{"compound": "TlHg3", "space_group": "Pm-3m, no. 221", "method": "r2SCAN", "heat of formation [eV/atom]": 0.0}
{"compound": "In2Pt6W2P", "space_group": "P4/mmm, no. 123", "system": "no spin", "method": "r2SCAN", "crystal density [g/cm^3]": 16.81, "crystal binding energy relative to isolated atoms [eV/atom]": 5.32, "N(EF) [per eV per atom]": 0.711}
{"compound": "β-lithium phosphate", "method": "AFQMC on cohesion (against r2SCAN)", "AFQMC correction to the cohesive energy [eV/atom]": 0.03}
{"compound": "In5Y2Ge", "space_group": "Pmmm, no. 47", "method": "PBEsol with the coupling to phonons", "Sommerfeld coefficient [mJ/(mol K²)]": 9.62}
{"compound": "CsYHgSe3", "space_group": "Cmcm", "experiment": "volume 30.65 Å³/atom (153 K, diffraction)", "method": "r2SCAN+rVV10", "V/N [Å³/atom]": 31}
{"compound": "body-centered cubic germanium", "space_group": "Im-3m, no. 229", "experiment": "Ge (Fd-3m): cohesive energy 3.85 eV per atom (experimental); Ge (fcc, Fd-3m): density 5.32 g/cm³ (293 K)", "method": "r2SCAN", "crystal density [g/cm^3]": 6.45, "E_hull (compound itself excluded from the hull) [meV per atom]": 583, "crystal binding energy relative to isolated atoms [eV/atom]": 3.30, "N(EF) [per eV per atom]": 0.47}
{"compound": "NaCs2SbS4", "space_group": "I-42m, no. 121", "method": "r2SCAN, of the electrons alone, at long wavelengths", "Δn": 0.003, "refraction index": 1.939}
{"compound": "rock salt cesium bromide", "space_group": "Fm-3m, no. 225", "method": "PBE+SOC", "CBM effective mass [mₑ]": 0.37}
{"compound": "PbRu2Th2", "space_group": "Cmmm, no. 65", "method": "r2SCAN", "magnetic moment per atom [μ_B/atom]": 0.0}
{"compound": "AlB2N2P", "space_group": "I-4m2, no. 119", "system": "+2.4% biaxial strain in the (001) plane", "method": "PBEsol on HSE06 bands + SOC", "300 K electron mobility averaged over x, y and z [cm²/(V s)]": 213.3, "average electron mobility in the strained plane at 300 K [cm²/(V s)]": 272.8, "μn (300 K, normal to strain plane) [cm²/(V s)]": 94.23, "direction-averaged hole drift mobility at 300 K [cm²/(V s)]": 89.75, "average hole mobility in the strained plane at 300 K [cm²/(V s)]": 107.9, "p-type carrier mobility at 300 K, perpendicular to the plane of applied strain [cm²/(V s)]": 53.39}
{"compound": "TiHf7Ba8O24", "space_group": "Amm2, no. 38", "method": "r2SCAN, of the electrons alone, at long wavelengths", "refraction index": 2.100, "Δn": 0.019}
{"compound": "Sb3O4Cl", "space_group": "P2/c, no. 13", "method": "r2SCAN+rVV10", "magnetic moment per atom [μ_B/atom]": 0.0}
{"compound": "antifluorite rubidium selenide", "method": "LDA", "remark": "doubtful", "mh* (harmonic average over directions) [mₑ]": 2.274}
{"compound": "cubic barium fluoride", "space_group": "Fm-3m, no. 225", "method": "GLLB-SC", "CBM effective mass [mₑ]": 0.52}
{"compound": "Lu2O3", "space_group": "Pbcn", "method": "r2SCAN", "magnetic moment per atom [μ_B/atom]": 0.0}
{"compound": "PbGe3O8", "space_group": "Immm", "method": "RPBE", "remark": "doubtful: it includes the strain energy of another functional's geometry", "mixing energy relative to PbO2 and GeO2 in the P42/mnm structure [meV per atom]": 85.22}
{"compound": "PtBa2Cl2", "space_group": "P-3m1, no. 164", "method": "r2SCAN+D3", "crystal density [g/cm^3]": 5.54, "E_hull (compound itself excluded from the hull) [meV per atom]": 145}
{"compound": "Ti2CGe MAX phase", "space_group": "P6_3/mmc, no. 194", "method": "r2SCAN", "density of states within about 0.2 eV of the Fermi energy [states/eV per atom]": 0.384}
{"compound": "InBiBr6", "space_group": "R-3, no. 148", "method": "DD-RSH-CAM with spin-orbit coupling", "calculated band-gap energy [eV]": 3.2}
{"compound": "GaAs, doped with 10^16 cm⁻³ Cd, grown at 850 °C with anion share 0.45", "method": "HSE (33% exact exchange) defect energies in mass action", "remark": "an upper limit", "compensating charge density (log10 of the value in cm⁻³)": 12}
{"compound": "CaAl2Si2-type Cd2BaAs2", "method": "PET-OMAD-S (machine-learned potential)", "V/N [Å³/atom]": 27}
{"compound": "ZnTe with a CdTe content of 20% and lithium doping of 10^17 cm⁻³, for a growth temperature of 750 °C and an anion share of 0.65", "method": "VASP (PBEsol with hybrid band edges)", "remark": "in holes, at the solubility limit", "log10 of the doping limit in cm⁻³": 17.49}
{"compound": "Cs2PtF6 (cesium hexafluoroplatinate(IV))", "space_group": "P-3m1, no. 164", "method": "r2SCAN+rVV10", "crystal density [g/cm^3]": 5.92, "E_hull (compound itself excluded from the hull) [meV per atom]": -74, "crystal binding energy relative to isolated atoms [eV/atom]": 3.89}
{"compound": "CuLuTeSe", "space_group": "P3m1, no. 156", "method": "r2SCAN, of the electrons alone", "refraction index": 3.185, "Δn": 0.160}